First-principles data

Task: estimate the r2SCAN+U result for ZnWO3 (C2/m).
Answer: bulk modulus 159 GPa

Q: What does PET-OMat-S (machine-learned potential) give for LaPtGaSi (Cmcm)?
A: The bulk modulus is 95 GPa.

Q: What does DFT-r2SCAN give for FeSiP (P4/nmm)?
A: The bulk modulus is 152 GPa.

Task: estimate the DFT-PBEsol result for Mg₃ZnSi₄As₈ (P1).
Answer: bulk modulus 65 GPa

Task: estimate the r2SCAN+U result for Ni₂Rh₃O₈ (C2/m).
Answer: bulk modulus 143 GPa

Task: estimate the PET-OMat-S (machine-learned potential) result for Cd₂Fe₃Ge (R3̄m).
Answer: bulk modulus 96 GPa

Q: What does DFT-r2SCAN give for gamma-LiFeO2 (I41/amd)?
A: The bulk modulus is 139 GPa.
When LiFeO2 (disordered rock salt, Fm-3m) is measured, the bulk modulus is 152.8 GPa (300 K, synchrotron powder XRD).

Task: estimate the r2SCAN+U result for CoMnFeO₄ (P4₁22).
Answer: bulk modulus 173 GPa

Q: What does r2SCAN+U give for MgTiMo(PO₄)₃ (R3c)?
A: The bulk modulus is 129 GPa.

Q: What does r2SCAN+rVV10 give for RbInTe₂ (I4/mcm)?
A: The bulk modulus is 21 GPa.

Task: estimate the DFT-r2SCAN result for Sc₂SnO₂ (I4/mmm).
Answer: bulk modulus 80 GPa

Q: What does DFT-r2SCAN give for VNi2Ir (I-4m2)?
A: The bulk modulus is 272 GPa.